Calculated properties

Ti3C2Sn MAX phase (P63/mmc) / DFT-PBEsol / volume 13.0 Å³ per atom
SnS (tin(II) sulfide) (P3m1), +0.75% biaxial strain in the (0001) plane / r2SCAN+rVV10 / volume 27.8 Å³ per atom [experimental value: unstrained SnS (Pnma): volume = 24.54 Å³/atom (diffraction)]
Tl2GeF7 (P1) / DFT-r2SCAN / volume 17.4 Å³ per atom
BeHgCdS3 (Imm2) / MACE-MPA-0 (machine-learned potential) / volume 21.9 Å³ per atom
AlCr4Se8 (F-43m) / DFT-r2SCAN / volume 21.7 Å³ per atom
HfS2 (R-3m) / vdW-DF-C09 / volume 21.9 Å³ per atom
Zr6ZnIn5 (Cmmm) / DFT-r2SCAN / volume 21.4 Å³ per atom
In4GeSe4 (Pa-3) / r2SCAN+rVV10 / volume 27.6 Å³ per atom
EuFCl (P4/nmm) / PET-OMat-S (machine-learned potential) / volume 19.9 Å³ per atom
GaP (P63/mmc) / DFT-PBEsol / volume 16.6 Å³ per atom [experimental value: GaP (F-43m): volume = 20.24 Å³/atom (diffraction)]
YCoSi3 (Cmmm) / DFT-r2SCAN / volume 16.2 Å³ per atom
AgSb2Br12 (P-1) / rVV10 / volume 30.7 Å³ per atom
SiBi4Te7 (P-3m1) / rev-vdW-DF2 / volume 33.0 Å³ per atom
V3Rh2Pt (P4/mmm) / DFT-HSE06 / volume 13.4 Å³ per atom
W2SiGe (P2/m) / PET-OMAD-S (machine-learned potential) / volume 14.9 Å³ per atom
Zn5Te4S (P3m1) / r2SCAN+rVV10 / volume 26.3 Å³ per atom
CrB-type YGe (Cmcm) / MS0 / volume 22.5 Å³ per atom
La6Rh4Pd (I-42m) / DFT-r2SCAN / volume 25.6 Å³ per atom
Ta2V2GeSi (P4mm) / optPBE-vdW / volume 15.2 Å³ per atom
Mg16Hf7MoO32 (C2/m) / DFT-r2SCAN / volume 12.7 Å³ per atom
GeSi5 (P-3m1) / DFT-PBEsol / volume 20.5 Å³ per atom
SrCa2Cu9 (R-3m), -1% biaxial strain in the (0001) plane / DFT-PBEsol / volume 15.8 Å³ per atom
scheelite scandium vanadate / DFT-r2SCAN / volume 10.4 Å³ per atom [experimental value: ScVO4 (I41/amd): volume = 11.72 Å³/atom (diffraction)]
Co2Sn3Pb (Fmm2) / DFT-r2SCAN / volume 18.7 Å³ per atom